Simulation summary

Task: estimate the r2SCAN meta-GGA result for MgRu2O6 [P312].
Answer: largest local moment 1.18 Bohr magnetons, magnetization 0.00 T and magnitude of the spin polarisation of the Fermi-level density of states 61 %

Q: What does r2SCAN+rVV10 give for CsTiI$_{3}$ [P6$_{3}$/mmc]?
A: The largest local moment is 1.55 Bohr magnetons, the magnetization is 0.00 T and the FM stabilisation energy against the most favourable competing order is -130 meV per magnetic atom.

Task: estimate the r2SCAN+U result for Mn2F5 [C2/m].
Answer: largest local moment 4.08 Bohr magnetons, magnetization 0.00 T and FM stabilisation energy against the most favourable competing order -8 meV per magnetic atom

Task: estimate the r2SCAN meta-GGA result for CaAlPO [P4/nmm] (remark: the magnetic order is undecided).
Answer: largest local moment 0.13 Bohr magnetons, magnetization 0.02 T, magnitude of the spin polarisation of the Fermi-level density of states 80 % and FM stabilisation energy against the most favourable competing order 4 meV per magnetic atom

Q: What does r2SCAN+U give for RbMnF5 [Immm]?
A: The largest local moment is 2.43 Bohr magnetons, the magnetization is 0.00 T and the FM stabilisation energy against the most favourable competing order is -6 meV per magnetic atom.

Q: What does r2SCAN+U give for V2ReBr8 [P2]?
A: The largest local moment is 2.51 Bohr magnetons, the magnetization is 0.00 T and the FM stabilisation energy against the most favourable competing order is -30.3 meV per magnetic atom.

Q: What does r2SCAN meta-GGA give for Li$_{4}$Ni$_{3}$AlO$_{8}$ [C2/m]?
A: The largest local moment is 0.95 Bohr magnetons, the magnetization is 0.27 T and the magnitude of the spin polarisation of the Fermi-level density of states is 100 %.

Task: estimate the r2SCAN+rVV10 result for TiFe$_{3}$P [P4/nmm] (remark: the magnetic order is undecided).
Answer: largest local moment 2.88 Bohr magnetons, magnetization 1.42 T, magnitude of the spin polarisation of the Fermi-level density of states 16 % and FM stabilisation energy against the most favourable competing order 3 meV per magnetic atom

Q: What does r2SCAN meta-GGA give for PaUN$_{2}$ [P4/mmm] (remark: the magnetic order is undecided)?
A: The largest local moment is 1.38 Bohr magnetons, the magnetization is 0.32 T, the magnitude of the spin polarisation of the Fermi-level density of states is 40 % and the FM stabilisation energy against the most favourable competing order is 2.1 meV per magnetic atom.

Task: estimate the DFT (PBE) result for MnVCl$_{6}$ [Fdd2].
Answer: largest local moment 3.76 Bohr magnetons, magnetization 0.00 T and FM stabilisation energy against the most favourable competing order -1 meV per magnetic atom

Q: What does r2SCAN meta-GGA give for BiFeO4 [Cmmm]?
A: The largest local moment is 3.86 Bohr magnetons, the magnetization is 0.00 T and the FM stabilisation energy against the most favourable competing order is -101 meV per magnetic atom.

Task: estimate the r2SCAN meta-GGA result for Co3P [Cmcm].
Answer: largest local moment 1.71 Bohr magnetons, magnetization 0.73 T, magnitude of the spin polarisation of the Fermi-level density of states 24 % and FM stabilisation energy against the most favourable competing order 19.8 meV per magnetic atom

Q: What does r2SCAN+rVV10 give for Cs$_{2}$MnBr$_{4}$ [Pnma]?
A: The largest local moment is 4.30 Bohr magnetons, the magnetization is 0.00 T and the FM stabilisation energy against the most favourable competing order is -1 meV per magnetic atom.

Q: What does r2SCAN meta-GGA give for EuThF$_{6}$ [P$\bar{6}$m2]?
A: The largest local moment is 6.66 Bohr magnetons, the magnetization is 0.74 T, the magnitude of the spin polarisation of the Fermi-level density of states is 27 % and the FM stabilisation energy against the most favourable competing order is 5 meV per magnetic atom.

As measured, FeO(OH) (Pnma) has an ordered moment of 3.8 μB (powder, for Fe, quoted from Bocquet and Kennedy). As measured, FeO(OH) (goethite, Pnma) has a saturation magnetisation of 0.0025 T (weak parasitic ferromagnetism, approximate).
Task: estimate the r2SCAN+U result for FeO(OH) [P2$_{1}$/c].
Answer: largest local moment 3.92 Bohr magnetons, magnetization 0.00 T and FM stabilisation energy against the most favourable competing order -193 meV per magnetic atom

Task: estimate the r2SCAN meta-GGA result for MgMnFe2As2 [P4mm].
Answer: largest local moment 4.09 Bohr magnetons, magnetization 0.13 T, magnitude of the spin polarisation of the Fermi-level density of states 62 % and FM stabilisation energy against the most favourable competing order -122 meV per magnetic atom